DFT results

- K2ZrTiO6 (P2/m), 2 + 2 superlattice: B3PW91 calculated band-gap energy 3.40 eV
- CB₄Cl₆O (R3m), at 3 GPa: HSE06+D3(BJ) calculated band-gap energy 5.19 eV
- Sc6C2NS2 (C2/m): r2SCAN meta-GGA calculated band-gap energy 0.00 eV
- La₂CuMnSe₅ (Cmc2₁): HSE06 hybrid DFT calculated band-gap energy 0.00 eV
- Li₈Ca₅MgSi₄N₁₂ (P2/m): HSE06 hybrid DFT calculated band-gap energy 4.08 eV
- Sc₈FeCu₂ (C2/m): DFT (PBEsol) calculated band-gap energy 0.00 eV
- MgZnO2 (R-3m): HSE06 hybrid DFT calculated band-gap energy 4.53 eV; vs experiment: MgZnO2 (alloy, P63mc): band gap = 4.5 eV (film)
- Hf₂NbGe₂ (P4/mbm), lattice parameters set to Ti₂NbGe₂ values: HLE17 calculated band-gap energy 0.00 eV
- BaSrFe2O6 (P4/mmm), spins up-up-down: r2SCAN meta-GGA calculated band-gap energy 0.00 eV
- FeCu2 (I4/mmm): HSE06 hybrid DFT calculated band-gap energy 0.00 eV
- YZnF₅ (C2/c): GW (G0W0@r²SCAN) calculated band-gap energy 9.77 eV
- ordered CaI₁.₅Cl₀.₅ (C2/m): HSE06 hybrid DFT calculated band-gap energy 4.78 eV